Simulation summary

compound & symmetry & system & functional & remark & result & lab value \\
\hline
Ba₂LaO₃F & P4/nmm, No. 129 & - & HSE06 & - & computed direct band gap 3.923 eV & - \\
InGa₃AlN₅ & R3m, No. 160 & (0001) in-plane biaxial strain of +1.6%, no out-of-plane cell relaxation & PBEsol & - & lowest optical phonon frequency at Γ (imaginary shown as negative) 68.72 cm⁻¹ & - \\
SrAgAl₃ & I4mm, No. 107 & - & r2SCAN & metallic, and in good metals electrons carry most of the heat & B/G ratio 1.69; speed of longitudinal sound waves 5.21 km s⁻¹; transverse wave speed c_T 3.00 km s⁻¹; average acoustic velocity 3.33 km s⁻¹; Debye temperature (Θ_D) 355 K; lower limit of lattice thermal conductivity 0.80 W m⁻¹ K⁻¹ & - \\
Na₂LiSbSe₄ & I4̄, No. 82 & - & r2SCAN & - & lowest optical phonon frequency at Γ (imaginary shown as negative) 42.07 cm⁻¹; ⟨ε_∞⟩ 4.945; isotropically averaged refractive index n(λ → ∞) 2.224 & - \\
YPt₃(100)/cubic TaN(100) interface & - & - & r²SCAN+rVV10 & - & work of interfacial separation 3.32 J m⁻²; shortest interfacial contact distance 2.42 Å; Φ(YPt₃) − Φ(TaN) 2.20 eV & - \\
Ta3AlC2 & P63/mmc & - & r2SCAN & - & cell volume per atom 13.2 Å³ per atom & volume 13.32 Å³/atom (293 K, diffraction) \\
CoPt₇ & Fm3̄m, No. 225 & - & HSE06 & - & computed band gap 0.00 eV & - \\
Rb₈O₅ & C2/m, No. 12 & - & r²SCAN+rVV10 & - & computed band gap 0.00 eV & - \\